Calculated properties

BaAl2SiS6 in P1 was studied in r2SCAN meta-GGA, where its average Bader volume of Ba equals 28.5 Å³, its average Bader volume of Al equals 5.2 Å³, its average Bader volume of Si equals 5.6 Å³ and its average Bader volume of S equals 31.2 Å³.
rhombohedral Ge₇S₅SeTe in R3m was studied in GGA-PBEsol, where its bulk elastic modulus equals 50 GPa.
cubic Au₇Cu in Fm3̄m was studied in r2SCAN meta-GGA, where its density of states within about 0.2 eV of the Fermi energy equals 0.292 states/eV per atom.
Within DFT-LDA, Ti4C2GeZn in P-6m2 (on the lattice of Ti4C2GeSn) is found to have a density of states within about 0.2 eV of the Fermi energy of 0.550 states/eV per atom.
orthorhombic Mg₆Pt₅Au in Cmmm was studied in r2SCAN meta-GGA, where its worst-axis resistivity scaling figure of merit ρ0 × λ equals 15.1 ×10⁻¹⁶ Ω m².
triclinic C₁₇H₁₅BrO₃S in P1̄ was studied in r²SCAN+rVV10, where its sulfur 3p occupation number per atom equals 1.7, its sulfur 3p band centre (filled states only, valence band top at zero) equals -7.48 eV, its bromine 4p occupation number per atom equals 5.0 and its bromine 4p band centre (filled states only, valence band top at zero) equals -2.48 eV.
tetragonal Al₂SbTe in P4/mmm was studied in r2SCAN meta-GGA, where its calculated Eg equals 0.0 eV.
orthorhombic La₅Pd in Cmmm was studied in r2SCAN meta-GGA, where its DOS at EF equals 1.23 per eV per atom.
Within r²SCAN with the coupling to phonons, rhombohedral YSc₂ZrTiN₅ in R3m (spin-orbit: if heavy) is found to have a γ (r2SCAN, with SOC correction if any) of 8.80 mJ/(mol K²).
orthorhombic TeO₃ in Pnma was studied in r2SCAN meta-GGA, where its electron polaron coupling constant α equals 1.64, its electron polaron stabilization energy equals 117 meV, its electron effective mass including polaronic renormalisation equals 0.87 mₑ and its effective LO phonon energy ħω_LO equals 70 meV.
Within r2SCAN meta-GGA, rhombohedral Ra₃SrCa₂W₂O₁₂ in R3 is found to have an energy above the ground-state hull of 18 meV atom⁻¹, a cohesive energy of the solid of 6.03 eV atom⁻¹, a density of 7.76 g/cm3 and a DFT+SOC formation energy of -3.002 eV atom⁻¹.
ZnRh2NiC in P4/mmm was studied in GGA-PBEsol, where its atomic volume equals 12 Å3/atom.
Sr2PdCu in R3m (-2% biaxial strain in the (11-20) plane) was studied in r2SCAN meta-GGA, where its lowest ω_opt(Γ) (< 0 if imaginary) equals 72.72 cm-1.
Within r2SCAN meta-GGA, Ca2ZnGe2 in C2/m is found to have a G of 40.9 GPa, an E of 98.7 GPa, a transverse contraction ratio of 0.21, a density of 4.37 g/cm3, a bulk modulus of 55.9 GPa and a universal anisotropy factor AU of 0.11.
cubic Ra₂EuTeO₆ in Fm3̄m was studied in r2SCAN meta-GGA, where its principal component of the electric field gradient at the radium site equals 0.00 ×10²¹ V/m², its principal component of the electric field gradient at the europium site equals 0.00 ×10²¹ V/m², its principal component of the electric field gradient at the tellurium site equals 0.00 ×10²¹ V/m², its principal component of the electric field gradient at the oxygen site equals 9.42 ×10²¹ V/m², its η of the EFG at O equals 0.00 and its abs(CQ) for O equals 5.83 MHz.
Zr2Se3S3 in Pm was studied in HSE06 hybrid DFT, where its calculated smallest valence-to-conduction band separation at the same k-point equals 1.34 eV.
orthorhombic LaRu₂CP in Cmcm was studied in OFR2 (remark: doubtful: it includes the strain energy of another functional's geometry), where its formation enthalpy equals -0.7 eV atom⁻¹.
Within r²SCAN+rVV10 shifted to the HSE06 gap, Ba2ZnCoO2Te2 in P3m1 is found to have a calculated optical absorption onset relative to Eg of 0.28 eV, a direct optical absorption onset E_onset at 10 μm⁻¹ of 3.38 eV, a direct absorption coefficient at 589 nm of 0.00 per μm and a theoretical maximum power conversion efficiency of a 0.5 μm thick solar cell from direct absorption of 8.2 %.
rhombohedral Cu₃PuSe₃ in R3̄ was studied in HSE06 hybrid DFT, where its calculated Eg equals 1.6 eV.
Ba2PbOsO6 in P-1 was studied in r2SCAN meta-GGA, where its density of states at the Fermi level with spin-orbit coupling equals 0.29 per eV per atom.
Within GGA-PBEsol, WMn2Pt in P4/mmm (-0.8% uniaxial strain along [110]) is found to have a mean lateral strain ε_lat of 0.215 %.
brannerite-type ZnV₂O₆ in C2/m was studied in r²SCAN+U, where its atomic volume equals 11 Å3/atom. In experiments on ZnV2O6 (C2), the volume is 11.07 Å³/atom (diffraction).
Within HSE06 hybrid DFT, monoclinic YAgSnS₃ in C2/m is found to have a calculated smallest valence-to-conduction band separation at the same k-point of 1.86 eV, a calculated fundamental gap including spin–orbit effects of 1.48 eV and a calculated smallest direct gap including spin–orbit coupling (SOC) of 1.83 eV.
Within r2SCAN meta-GGA, tetragonal Y₅Ru₂Pt in I4/mcm is found to have a magnetization of 0.032 T and a spin polarization ratio at the Fermi level of -4 %.